Calculated properties

crystal; space group; system; theory; remark; result; observed
Hf2Ru3Ti; P4/mmm; -; DFT (r2SCAN); -; volume 16.1 Å3/atom; -
cubic indium oxide; -; pair made of magnesium at the indium position and nitrogen at the oxygen position; hybrid DFT (HSE06); shallow levels aren't counted; minimum stable defect charge q -1 e; -
RbCl(100) on Sr4P2O(001); -; -; r²SCAN+rVV10 with HSE06 band edges; -; "valence band offset E_v(RbCl) − E_v(Sr4P2O) -4.03 eV; conduction band offset E_c(RbCl) − E_c(Sr4P2O) 0.361 eV"; -
GeMn4Te5; R-3m; -; optB88-vdW; not the ground state; net magnetization 1.89 μB per atom; -
ScPtSb(110) on ZnSe(110); -; -; r²SCAN+rVV10 with HSE06 band edges; -; "valence band offset E_v(ScPtSb) − E_v(ZnSe) 1.69 eV; conduction band offset E_c(ScPtSb) − E_c(ZnSe) 0.13 eV"; -
IrCoGa2; Fm-3m; Pd substituting for Ir, 1 in 8; DFT-LDA; doubtful; total magnetic moment per cell 0.094 Bohr magnetons; -
inverse spinel magnesium gallate; Imma; zinc at the gallium position, at (0, 0.25, 0.63), Wyckoff 4e, for the growth condition that minimizes the defect's E_f; r²SCAN with HSE06 band edges; further charges may be stable; defect formation energy E^f for a mid-gap Fermi level 0.85 eV; -
amorphous Si52Al48 oxynitride with 16% N; -; -; r²SCAN+rVV10; a learned potential made the glass; "density 2.801 g/cm3; Young's modulus of elasticity 123.143 GPa; average cation coordination number 4.178; average bond distance 1.735 Å; E_form -2.701 eV per atom"; -
SbTeTh2; R-3m; -; DFT (r2SCAN); -; net magnetization 0.00 μB per atom; -
zircon-type thulium vanadate; -; 600 K; DFT (r2SCAN); -; "κ_L,a 3.5 W m⁻¹ K⁻¹; lattice contribution to the b-axis thermal conductivity 3.5 W m⁻¹ K⁻¹; κ_L,c 4.4 W m⁻¹ K⁻¹"; -
GaIrV2; Immm; -; DFT (r2SCAN); -; "abs(C_Q) for Ga 16.5 MHz; max. NQR freq. (Ga) 8.49 MHz"; -
As2Rb2Sn; Ibam; n-type carriers; HSE06 + SOC; -; maximum power factor per unit relaxation time (PF/τ) for Seebeck magnitudes ≥ 100 μV/K at room temperature 18 ×10¹⁰ W/(m K² s); -
CaCu2MgSb2; P-3m1; -; MACE-MPA-0 (machine-learned potential); -; volume 21.6 Å3/atom; -
CaTeO4 (calcium tellurate); Pbcn; -; DFT (r2SCAN); -; "calculated minimum direct band gap 3.22 eV; calculated E_g (with SOC) 3.22 eV"; -
Ba3Lu2O6; I4/mmm; -; GW (G₀W₀@r²SCAN); -; calculated E_gap 4.11 eV; -
CoSn2 (cobalt distannide); I4/mcm; 119Sn Mössbauer resonance; DFT (r2SCAN); -; "Sn isomer shift δ (vs. CaSnO3 or SnO2) 2.02 mm/s; electric quadrupole splitting at the tin nucleus 0.87 mm/s; principal component of the electric field gradient at the tin site -10.4 ×10²¹ V/m²; asymmetry parameter η of the Sn EFG tensor 0.10"; -
MnSO4·H2O; C2/c; -; r²SCAN+U; -; "phonon free energy F_ph(50 K) 138 meV per atom; phonon free energy F_ph(100 K) 136 meV per atom; phonon free energy F_ph(200 K) 128 meV per atom; phonon free energy F_ph(298 K) 114 meV per atom; phonon free energy F_ph(600 K) 44 meV per atom; phonon free energy F_ph(1000 K) -95 meV per atom"; -
P21/m HfSe3(001) on P-1 In4Sn3O12(001); -; -; r²SCAN+rVV10 with HSE06 band edges; -; "valence band offset E_v(HfSe3) − E_v(In4Sn3O12) 2.10 eV; conduction band offset E_c(HfSe3) − E_c(In4Sn3O12) 0.15 eV"; -
FeRh2Pd; P4/mmm; -; DFT (r2SCAN); -; E_f -0.05 eV per atom; -
CuF6Na2Tl; Fm-3m; -; DFT (PBEsol); -; "DOS within ~0.2 eV of E_F 0.265 states/eV per atom; electron spin polarization in an energy window around E_F -72.38 %; largest atomic spin magnetic moment 0.291 Bohr magnetons"; -
PdSeTe; P3m1; -; r²SCAN+rVV10; -; total DOS at the Fermi energy calculated with SOC 0.43 per eV per atom; -
wolframite-type manganese molybdate; P2/c; temperature: 300; Boltzmann equation in PET-OMat, on a structure that the potential relaxed and DFT didn't; without scattering by spins; "MLIP-based phonon thermal conductivity in the b direction at room temperature from Boltzmann transport theory 2.40 W m⁻¹ K⁻¹; MLIP-based BTE lattice thermal conductivity along c at room temperature 6.02 W m⁻¹ K⁻¹"; -
IrPd3Pt4; I4/mmm; -; DFT (r2SCAN); -; "real part of the relative permittivity at 633 nm -24; absorptive part ε_2 of the complex permittivity for 633 nm light 23"; -
NaTl; Cmcm; -; DFT (r2SCAN); -; "λ at the reflectance dip 450 nm; reflectivity at the dip wavelength 62 %"; -
BaAg(SeO4)2; P-1; -; DFT (r2SCAN); -; largest local spin moment inside an integration sphere 0.51 Bohr magnetons; -
CaNi2Zn3(10-10) surface; P6/mmm; without spin polarization; DFT (r2SCAN); -; work function Φ 3.90 eV; -
Ga4Pd3SiSr2; P-4m2; -; DFT (r2SCAN); -; "interband contribution to ε_2 at 0.5 eV 75; interband contribution to ε_2 at 0.75 eV 54; interband contribution to ε_2 at 1 eV 46; interband contribution to ε_2 at 1.25 eV 26; interband contribution to ε_2 at 1.5 eV 20; interband contribution to ε_2 at 2 eV 16"; -
B3MoSc; Cmcm; -; DFT (r2SCAN); -; "shear modulus 224 GPa; Young's modulus of elasticity 517 GPa; Poisson's ratio σ 0.15; density 5.79 g/cm3; bulk modulus −V(∂P/∂V) 248 GPa; universal anisotropy 0.15"; -
Al5PSr3; Amm2; -; DFT (r2SCAN); -; volume 26.4 Å3/atom; -
N2OSrW; Pmc21; -; DFT (r2SCAN); has imaginary modes; "most negative phonon frequency -242 cm-1; phonon cut-off frequency ν_max 1056 cm-1; maximum longitudinal phonon frequency at the Gamma point 1056 cm-1"; -
MoO6Sc3; R-3; -; hybrid DFT (HSE06); -; largest absolute integrated magnetization in any Mo atomic sphere 1.71 Bohr magnetons; -
NaCl-type tin selenide; -; -; optPBE-vdW; -; volume 28.4 Å3/atom; volume 27.27 Å³/atom (diffraction)